DFT results

Within r²SCAN, K$_{2}$Pb$_{2}$Se$_{3}$ [I2$_{1}$3] is found to have a net magnetic moment μ of 0.0 μB per atom.
NaLu$_{2}$AuO$_{4}$ [P$\bar{3}$m1] was studied in r²SCAN, where its volume equals 14 Å³/atom.
Within LDA, calcium chloride (CaCl$_{2}$) [Fd$\bar{3}$m] is found to have a calculated E$_{g}$ of 5.2 eV. In the lab, CaCl2 (Pnnm) shows a band gap of 10.5 eV (single crystal, XPS and quantum yield).
Within r2SCAN+rVV10, BaTeO3 [R3m] is found to have a volume of 17 Å³/atom. Experimentally, BaTeO3 (P21/m) has a volume of 18.76 Å³/atom (diffraction).
Li$_{5}$Pd [P6$_{3}$22] was studied in r²SCAN, where its mass density equals 2.47 g/cc, its ΔE vs. competing phases equals 26 meV per atom, its cohesion energy equals 2.16 eV per atom and its DOS at E$_{F}$ equals 0.35 per eV per atom.
cubic LaAlO3 [Pm-3m] was studied in PBE0, where its DFT-PBE0 energy gap E$_{g}$ equals 5.60 eV. Measurements on LaAlO3 (R-3c) find a band gap of 5.6 eV (single crystal, optical measurement).
Within r²SCAN, Re2BeAlSi2 [P4mm] is found to have an enthalpy of formation of -0.3 eV per atom.
Within PBEsol, aluminum (Al) (9 GPa) is found to have an a-axis length of 3.897 Å, a mass density of 3.028 g/cc, a mean nearest-neighbor separation of 2.756 Å, a shortest Al–neighbor distance in the first coordination shell of 2.756 Å, a longest center-to-vertex distance in the Al coordination polyhedron of 2.756 Å and a volume change of -8.500 %. Experimentally, Al (Fm-3m) at ambient pressure has a = 4.049 Å (298 K) and a density of 2.69 g/cm³ (298 K, pure).
CaTiN$_{2}$ [P2$_{1}$/c] was studied in PBE, where its net magnetic moment μ equals 0.0 μB per atom.
BeIn2S4 [Fd-3m] was studied in DD-RSH-CAM with spin-orbit coupling, where its calculated E$_{g}$ equals 2.6 eV.
Within r2SCAN+rVV10, SrZnSb$_{2}$ [P4/nmm] is found to have a mass density of 5.98 g/cc, a ΔE vs. competing phases of 5 meV per atom, a cohesion energy of 2.97 eV per atom and a DOS at E$_{F}$ of 0.12 per eV per atom.
RbSb$_{2}$ [C2/m] was studied in r2SCAN+rVV10, where its mass density equals 4.55 g/cc, its ΔE vs. competing phases equals -21 meV per atom and its cohesion energy equals 2.54 eV per atom.
Within r2SCAN+rVV10, Mn5FeGe2 [P-4m2] is found to have a maximum magnetic moment on an individual atom of 3.52 μB, a μ$_{0M}$ of 0.37 T, an abs(P(E$_{F}$)) of 21 % and a ferromagnetic stabilization energy relative to the lowest competing magnetic order of -111 meV per magnetic atom.
Within r2SCAN+rVV10, YCuS$_{2}$ [Pnma] is found to have a volume of 20 Å³/atom. In experiments on YCuS2 (Pnma), the volume is 21.06 Å³/atom (diffraction).
LiBiS$_{2}$ [Pnma] was studied in G₀W₀@r2SCAN (with r2SCAN's spin-orbit coupling added), where its calculated lowest direct energy gap at the G0W0 level including spin–orbit interaction equals 2.37 eV and its calculated G0W0+SOC direct–fundamental gap difference equals 0.15 eV.
Within PBE, the cesium sodium lanthanum hydride Cs2NaLaH6 [Fm-3m, cubic] is found to have a modulus of rigidity (G) of 9.5 GPa and a modulus of elasticity of 23 GPa.
Sr3CrSbO3 [P63/m] (transition: Néel) was studied in r2SCAN+rVV10 fit to orders, where its Curie–Weiss temperature Θ$_{CW}$ from exchange parameters fitted to magnetic orderings equals -1248 K, its magnon bandwidth from energy mapping equals 272 meV and its spin-wave speed c from a spin model fitted to the energies of magnetic orderings equals 98.0 km s⁻¹.
PdScO$_{2}$ [P6$_{3}$/mmc] was studied in r2SCAN+rVV10, where its mass density equals 5.89 g/cc, its ΔE vs. competing phases equals 133 meV per atom, its cohesion energy equals 6.06 eV per atom and its DOS at E$_{F}$ equals 0.13 per eV per atom.
Within LDA, Ag [Fm-3m] (at 20 GPa) is found to have a DOS within ~0.2 eV of E$_{F}$ of 0.242 states/eV per atom, a mean Fermi speed of 14.77 10⁵ m/s, an isotropically averaged Drude plasma energy of 9.701 eV and a directionally averaged resistivity–mean free path product of 7.777 10⁻¹⁶ Ω m². Experiment gives Ag (Fm-3m) at ambient pressure a plasma energy of 9.2 eV (optical constants).
Within SCAN, T2-MgAl$_{2}$C$_{2}$ (biaxially strained by +1.6% in the (11$\bar{2}$0) plane, cell otherwise fixed) is found to have an electron effective mass m* of 0.36 m₀.
Within PBE, SrNd$_{2}$Te$_{4}$ [I$\bar{4}$2d] is found to have a volume of 32 Å³/atom.
TaAs$_{2}$S$_{2}$ [P3m1] was studied in anisotropic Eliashberg theory in PBEsol, where its T$_{c}$ (aniso. Eliashberg) equals 5.6 K.
Within a learned potential, quasi-harmonic to first order, on a structure that the potential relaxed and DFT didn't, LiCuGa [P$\bar{3}$m1] is found to have an average linear thermal expansion coefficient at 300 K (machine-learning potential) of 24.7 ppm/K, a MLIP-predicted mode-averaged Gruneisen parameter at T = 300 K of 1.77, a MLIP-predicted isochoric thermal pressure coefficient at 300 K of 4.99 MPa/K, an α$_{a}$(300 K) from a machine-learned interatomic potential of 25.5 ppm/K, a b-axis CTE at 300 K (ML potential) of 25.5 ppm/K and a MLIP-predicted c-axis CTE at 300 K of 22.9 ppm/K.
rutile germanium dioxide [P4$_{2}$/mnm] (biaxially strained by +1% in the (001) plane, cell otherwise fixed) was studied in PBE0, where its calculated minimum vertical band gap equals 4.106 eV. As measured, unstrained GeO2 (rutile, P42/mnm) has a band gap of 4.68 eV (10 K, optical absorption).
Within r2SCAN+U, scandium chromite (ScCrO$_{3}$) [R$\bar{3}$] is found to have a mass density of 4.50 g/cc and a ΔE vs. competing phases of 51 meV per atom.
Within PBEsol, wurtzite lithium iodide (shear strain of +1.5% between the [11$\bar{2}$0] and [0001] directions) is found to have a frequency of the lowest Γ-point optical mode (negative values denote imaginary frequencies) of 28.95 1/cm.
LiScBr$_{4}$ [P2/c] was studied in HSE06, where its calculated E$_{g}$ equals 4.1 eV.
the rubidium potassium lutetium bromide RbK2LuBr6 [Pc, monoclinic] was studied in HSE06, where its calculated direct gap E$_{g}$^dir equals 5.89 eV.
Within r²SCAN, GaAl2B2N5 [R3m] is found to have a directionally averaged hole effective mass (harmonic mean) of 0.677 m₀.
HfSnC$_{2}$ [P$\bar{4}$m2] was studied in PBEsol, where its frequency of the lowest Γ-point optical mode (negative values denote imaginary frequencies) equals 119.0 1/cm, its orientation-averaged phonon thermal conductivity at 300 K equals 60.58 W m-1 K-1, its κ$_{L}$ perpendicular to c at 300 K equals 68.07 W m-1 K-1, its c-axis κ$_{lat}$ at 300 K equals 45.61 W m-1 K-1 and its isotropic average of the lattice thermal conductivity tensor at 300 K in the absence of isotopic disorder equals 69.95 W m-1 K-1.
NaGaSi [P4/nmm] was studied in PBEsol with the coupling to phonons, where its γ equals 1.92 mJ/(mol K²).
Within vdW-DF-C09, ZnTe [F-43m] is found to have a volume of 29 Å³/atom. Measurements on ZnTe (F-43m) find a volume of 28.08 Å³/atom (diffraction).